First-principles data

## gallium trifluoride (GaF3), (10-10)-oriented film, approximately 7 Å thick, with H on the outermost F sites
DFT-PBEsol results
computed minimum direct band gap: 4.749 eV

## BeSiSb2 (I-42d)
DFT-PBEsol results
computed minimum direct band gap: 0.723 eV

## SrAl2O4 (Pnma), on the lattice of CaAl2O4
optB86b-vdW results
computed minimum direct band gap: 4.610 eV
observed: unstrained SrAl2O4 (P21): optical gap = 6.5 eV (onset of fundamental absorption in VUV spectra)

## Pb2CaSrTeS3 (Pm)
LC-ωPBE results
computed minimum direct band gap: 6.451 eV

## half-Heusler RuVSb(110), film 6.3 angstroms in thickness
hybrid DFT (HSE06) results
computed minimum direct band gap: 0.499 eV

## Be2CuInTe4 (I-42m)
hybrid DFT (HSE06) results
computed minimum direct band gap: 2.142 eV
G_VRH: 29.20 GPa
Young's modulus (Voigt–Reuss–Hill average): 74.42 GPa
second-order elastic constant C11: 78.73 GPa
second-order elastic constant C12: 38.90 GPa
second-order elastic constant C13: 42.98 GPa

## AgNaTa2O6 (Amm2)
HSE06@PBE results
computed minimum direct band gap: 4.051 eV

## tin tetrafluoride (SnF4) (C2/c), under 3 GPa
HISS results
computed minimum direct band gap: 6.792 eV